According to DFT-r2SCAN, β-zirconium monosilicide (at 600 K) has a phonon frequency below which 50% of the heat is carried of 99 cm^-1 and a phonon frequency below which 90% of the heat is carried of 164 cm^-1.

At the DFT-r2SCAN level, MgV2O6 [C2/m] (at 4 GPa) (remark: without LO-TO splitting) shows a highest optical phonon frequency at Γ of 951 cm^-1. Experiment gives MgV2O6 (monoclinic brannerite-type, C2/m) at ambient pressure a highest zone-centre phonon of 922 cm⁻¹ (powder, 300 K, Raman).

According to DFT-r2SCAN, monoclinic Sr8Au2Sn [C2/m] has an average net Bader charge per Sr atom of 1.03 e, an average net Bader charge per Au atom of -2.78 e and an average net Bader charge per Sn atom of -2.69 e.

At the DFT-r2SCAN level, orthorhombic YZr2P3 [Immm] shows an unscreened plasma energy of the conduction electrons of 5.23 eV, a smallest eigenvalue of the unscreened plasma frequency tensor of 4.66 eV, a lowest plasmon frequency of 17.94 eV, a solar absorptance αs (opaque) of 49 %, a visible light transmittance of a 10 nm film of 47 % and a width of the photon-energy range with hyperbolic dispersion of 0.00 eV.

At the optB88-vdW level, the V_S⁰ defect (site 4 of 8) in trigonal HfSnS4 [P3m1] (48-atom cell, from the pure elements) (remark: doubtful: it includes the strain energy of another functional's geometry) shows a ΔEf of 1.49 eV.

At the DFT-r2SCAN level, Zr4Ru [I4/m] shows a formation energy per atom of -0.28 eV per atom.

At the DFT-PBEsol level, tetragonal CaY2Cu (110) [P4/mmm] (7.4 Å film) shows a work function of 2.97 eV.

According to r2SCAN shifted to the HSE06 gap, rhombohedral K4Pa3UN8 [R-3m] has a static index of refraction (electronic only) of 2.26, an optical permittivity ε_opt of 5.09, a refractive index at a wavelength of 589 nm of 2.34, a long-wavelength birefringence of 0.335, a birefringence at a wavelength of 589 nm of 0.376 and an Abbe value of 21.

According to DFT-r2SCAN, IrCu [P4/nmm] has a K0 of 240 GPa.

According to DFT-r2SCAN, cubic ScFePd6 [Fm-3m] has a DOS at EF of 0.49 per eV per atom.

At the DFT-r2SCAN level, hexagonal ThRhGa [P-62m] shows an electron occupation of the 4s subshell per gallium atom of 1.1, a gallium 4s band centre (filled states only, Fermi level at zero) of -6.44 eV, an electron occupation of the 4p subshell per gallium atom of 2.0 and a gallium 4p band centre (filled states only, Fermi level at zero) of -2.56 eV.

According to DFT-r2SCAN, trigonal Rb4Pd [P-3m1] has a density ρ of 2.19 g/cm^3, an E_hull (compound itself excluded from the hull) of 72 meV per atom, a cohesive energy per atom of 1.35 eV per atom and a density of states at the Fermi energy of 0.68 per eV per atom.

According to DFT-r2SCAN, rhombohedral Cr3Mn3Ni16Si7 [R3m] has a K0 of 185 GPa.

According to r2SCAN+U, triclinic Lu2Co(SO4)2(TeO3)2 [P-1] has an electric field gradient Vzz at Lu of -12.7 ×10²¹ V/m², an asymmetry parameter of the electric field gradient at Lu of 0.50, an absolute value of eQV_zz/h at the lutetium nucleus of 1073 MHz, a maximum lutetium nuclear quadrupole resonance (NQR) frequency of 224 MHz, an electric field gradient Vzz at Co of 10.5 ×10²¹ V/m² and an asymmetry parameter of the electric field gradient at Co of 0.41.

At the DFT-r2SCAN level, Li8ReO6 [R-3] shows an n-type DOS effective mass of 8.0 m_0, a NC (300 K) of 5.7e+20 cm^-3, a separation between the lowest conduction band and the next one of the same spin of 0.03 eV, an effective mass (holes) of 7.0 m_0, a mdh* of 8.2 m_0 and a VB effective density of states at 300 K of 5.9e+20 cm^-3.

At the DFT-r2SCAN level, trigonal MgZnO2 [P3m1] (remark: without LO-TO splitting) shows a highest optical phonon frequency at Γ of 541 cm^-1.

At the DFT-r2SCAN level, tetragonal Mg2NiRh5B2 (210) [P4/mbm] (outermost layer Mg, subsurface NiRh (out of NiRh3) and Mg) shows a work function of 4.26 eV.

At the DFT-r2SCAN level, monoclinic potassium ditellurite [P21/c] (at 300 K) shows a lattice thermal conductivity along the a axis within a single 100 nm grain of 0.91 W/(m·K), an intragranular κ_lat along the b axis (grain size 100 nm) of 0.83 W/(m·K) and a c-axis κph within one 100 nm crystallite of 1.3 W/(m·K).

At the DFT-r2SCAN level, SmPtSn [Pnma] shows a formation energy per atom of -1.17 eV per atom.

According to DFT-HSE06, the S_O defect in orthorhombic Ag2AsOF5 [Imm2] (1 in 4) has a computed max. energy gap near EF of 2.778 eV and a computed energy separation between the highest filled and lowest empty states of 2.778 eV.

At the HSE06 + SOC level, electrons in trigonal MgPdTeO6 [P-31c] shows a Seebeck coefficient S at T = 900 K and doping concentration 1e+18 cm⁻³ of -844 μV/K, a Seebeck coefficient S at T = 900 K and doping concentration 1e+19 cm⁻³ of -646 μV/K, a Seebeck coefficient S at T = 900 K and doping concentration 1e+20 cm⁻³ of -447 μV/K and a Seebeck coefficient S at T = 900 K and doping concentration 1e+21 cm⁻³ of -250 μV/K.

At the MACE-MPA-0 (machine-learned potential) level, BaAl2O4 [P6322] (+1.5% uniaxial strain along [0001]) shows an energy relative to the unstrained structure of 1.877 meV per atom and a σ (uniaxial, tension positive) of 2.574 GPa.

According to DFT-r2SCAN, orthorhombic ZnBeSe2 [Pna21] (remark: signs depend on the cell's orientation) has a Pockels coefficient r33 of 1.22 pm/V, a Pockels coefficient r23 of -0.69 pm/V, a Pockels coefficient r42 of -0.59 pm/V, a Pockels coefficient r51 of -0.53 pm/V and a Pockels coefficient r13 of -0.43 pm/V.

According to PBEsol+U, tetragonal NiCoTeO6 [P42nm] has an elastic stiffness constant C11 of 254 GPa, an elastic stiffness constant C12 of 181 GPa, an elastic stiffness constant C13 of 139 GPa, an elastic stiffness constant C33 of 417 GPa, an elastic stiffness constant C44 of 103 GPa and an elastic stiffness constant C66 of 188 GPa.